What is the electron affinity of Nd? It is 0.097 eV.

The electron affinity of Ge is 1.23 eV.

At's electron affinity is 2.42 eV.

What is the electron affinity of Pr? It is 0.11 eV.

Li has an electron affinity of 0.62 eV.

Yb has no positive electron affinity: its atomic anion is unbound.

What is the electron affinity of Se? It is 2.02 eV.

Mg has no positive electron affinity: its atomic anion is unbound.

In the gas phase, Ce has an electron affinity of 0.60 eV as a free atom.

In the gas phase, Zr has an electron affinity of 0.43 eV as a free atom.